First-principles data

r2SCAN gives ordered Cd0.2Zn0.8Se [I-4m2] an effective mass of electrons of 0.12 m_e.
r²SCAN with HSE06's shift predicts that a-Al21.1Hf11.4Mg9.2Si2.2O32N24.1 (remark: a learned potential made the glass) has a calculated Tauc bandgap E_g of 3.916 eV and a RI at 633 nm of 2.001.
r2SCAN gives CoNiAl2 [P4/mmm] a magnitude of the Ni quadrupole coupling constant of 2.41 MHz, a position of the highest-frequency peak in the nickel NQR spectrum of 1.20 MHz, an EFG V_zz (Al) of 0.10 ×10²¹ V/m², an electric field gradient asymmetry η at the aluminum nucleus of 0.00, a magnitude of the Al quadrupole coupling constant of 0.348 MHz and a position of the highest-frequency peak in the aluminum NQR spectrum of 0.104 MHz.
HSE06 predicts that Na4Sr3As4 [Immm] has a calculated VBM–CBM gap of 0.41 eV.
r2SCAN predicts that krieselite (Al2GeO4F2) has an aluminum phonon band centre of 441 cm-1, a germanium phonon band centre of 318 cm-1, an oxygen phonon band centre of 541 cm-1 and a fluorine phonon band centre of 357 cm-1.
PBEsol gives MoVSe4 [P-6m2] (remark: doubtful: it includes the strain energy of another functional's geometry) a formation energy per atom of -0.69 eV/atom.
r²SCAN+D3(BJ)-ATM gives a (100)-oriented surface of rubidium metaphosphate [P21/c] (11.9-Å-thick slab) a VBM depth below vacuum of 6.48 eV.
r²SCAN with HSE06 band edges predicts that the point defect C_N in Ca5Si2N6 [C2/m] (4i site at (0.36, 0, 0.07), under the growth conditions most favorable for the defect) has a formation energy with the Fermi level at midgap of 0.92 eV.
r²SCAN+rVV10 gives Fr4BeBi2 [R-3m] a conduction-band density-of-states effective mass of 0.21 m_e, a CB effective density of states at room temperature of 2.3e+18 cm⁻³, an energy difference between the first and second conduction bands of 1.42 eV, a hole mass of 1.2 m_e, a m_h* (DOS) of 2.6 m_e and a N_v at room temperature of 1e+20 cm⁻³.
r2SCAN predicts that Ni2Zn [P2/m] has a formation energy per atom of -0.14 eV/atom.
r2SCAN gives Y5Cu4Zn [P4/mmm] a spectral width of the indefinite-permittivity range of 0.00 eV and an average interband ε₂ between 800 and 2500 nm of 32.
r²SCAN+U+rVV10 gives CuCdF4 [I4/mcm] a formation energy per atom of -2.21 eV/atom.
CHGNet 0.3.0 (machine-learned potential) predicts that Li2CrBr4 [C2/m] (+1.6% (010) biaxial strain) has an average volume per atom of 24.6 Å^3/atom.
r2SCAN gives NbIr3Ga2 [P4/mmm] (at 5 GPa) (remark: doubtful) a S-wave velocity of the polycrystalline material of 2.824 km s⁻¹ and a Debye temperature derived from elastic moduli of 388.2 K.
HSEsol predicts that Th2N2Po [I4/mmm] has an average volume per atom of 22.0 Å^3/atom.
r²SCAN+rVV10 with HSE06 band edges predicts that the point defect Li_Hg in Hg2BeTe3 [Cmc21] (in the growth environment that most promotes this defect) has a formation energy with the Fermi level at midgap of -0.10 eV.
PBEsol gives the point defect Ca_Mg in magnesium metasilicate post-perovskite [Cmcm] (sublattice concentration 1/12) a calculated largest energy gap near the Fermi level of 4.821 eV and a calculated electronic gap between occupied and empty levels of 4.821 eV. When undoped MgSiO3 (enstatite, Pbca) is measured, the band gap is 8.8 eV (300 K, normal-incidence specular reflectance).
r2SCAN predicts that TiW2Mn [P4/nmm] has a rigidity modulus of 99.8 GPa, a tensile modulus of 265 GPa, a Poisson ratio (ν) of 0.33, a density ρ of 13.4 g/cc, a bulk modulus B of 254 GPa and an A_U of 0.15.
r2SCAN predicts that La2NiS [Cmcm] has a 11 component of the elastic stiffness tensor in Voigt notation of 99.3 GPa, a 12 component of the elastic stiffness tensor in Voigt notation of 23.7 GPa, a 13 component of the elastic stiffness tensor in Voigt notation of 71.2 GPa, a 22 component of the elastic stiffness tensor in Voigt notation of 74.1 GPa, a 23 component of the elastic stiffness tensor in Voigt notation of 47.6 GPa and a 33 component of the elastic stiffness tensor in Voigt notation of 105 GPa.
r2SCAN predicts that NiCuSb2 [P-3m1] has an average volume per atom of 18.3 Å^3/atom. In the lab, it shows a volume of 18.26 Å³/atom (diffraction).
r²SCAN shifted to the HSE06 gap predicts that Cs3PaU2O9 [P-3m1] has a photon energy at which the direct absorption coefficient reaches 1 μm⁻¹ of 5.54 eV, a calculated E_onset − E_g of 1.72 eV, a photon energy at which the direct absorption coefficient reaches 10 μm⁻¹ of 5.61 eV, a direct absorption coefficient at 589 nm of 0.00 per μm and an ideal solar cell efficiency for a 0.5 μm thick absorber with direct absorption only of 0.0 %.
r2SCAN gives Yb2Au [Pnma] a DOS(E_F) (with SOC) of 2.38 per eV per atom.
r2SCAN predicts that YGeSi [Cmcm] has an EFG V_zz (Si) of -1.92 ×10²¹ V/m² and an electric field gradient asymmetry η at the silicon nucleus of 0.38.
HISS predicts that magnesium sesquicarbide [C2/m] has a lowest ω_opt(Γ) (< 0 if imaginary) of 239.2 cm-1.
r²SCAN+rVV10 gives C22H27CoO6Ti [P1] a rigidity modulus of 5.0 GPa, a tensile modulus of 13.1 GPa, a Poisson ratio (ν) of 0.31, a density ρ of 1.53 g/cc, a bulk modulus B of 11.2 GPa and an A_U of 2.2.
r²SCAN+rVV10 gives Sr2CaS3 [P-3m1] (at 600 K) a 50% thermal conductivity accumulation frequency of 67 cm-1 and a 90% thermal conductivity accumulation frequency of 157 cm-1.
r²SCAN+rVV10 predicts that Zr3WN6 [Cmc21] has a density ρ of 7.25 g/cc, an energy relative to competing phases of -6 meV/atom and an energy of cohesion of 6.99 eV/atom.
HSE06 gives ordered Sc3SiTe1.5Se0.5 [C2/m] a calculated VBM–CBM gap of 0.00 eV.
r2SCAN gives Mn3Se4 [P-1] a 11 component of the elastic stiffness tensor in Voigt notation of 73.4 GPa, a 12 component of the elastic stiffness tensor in Voigt notation of 35.3 GPa, a 13 component of the elastic stiffness tensor in Voigt notation of 27.1 GPa, a 22 component of the elastic stiffness tensor in Voigt notation of 103 GPa, a 23 component of the elastic stiffness tensor in Voigt notation of 36.1 GPa and a 33 component of the elastic stiffness tensor in Voigt notation of 71.9 GPa.
r²SCAN+U predicts that MgCoF4 [I41md] (evaluated at temperature T = 300 K) has a percentage ratio of third-order to harmonic forces under classical thermal sampling of 21, a % of heat-carrying phonon scattering from 4ph processes of 9 and a coherence contribution to lattice thermal conductivity in percent of 6.
r2SCAN gives Cd2OSe [Pnma] (at 300 K) a lattice component of thermal conductivity (κ_l) of 1.2 W/(m K), a κ_L (isotopically pure) of 1.2 W/(m K), a phonon thermal conductivity κ_ph in grains of size 100 nm of 1.0 W/(m K), a lattice thermal diffusivity of 0.64 mm²/s, a volumetric heat capacity at constant volume of 1.87 MJ/(m³ K) and an anharmonic phonon linewidth as a percentage of phonon frequency (weighted by heat capacity) of 4.9.
r²SCAN+U shifted to the HSE06 gap predicts that Fr2KVF6 [R-3m] has a photon energy at which the direct absorption coefficient reaches 10 μm⁻¹ of 7.64 eV, a direct absorption coefficient at 589 nm of 0.00 per μm and an ideal solar cell efficiency for a 0.5 μm thick absorber with direct absorption only of 0.1 %.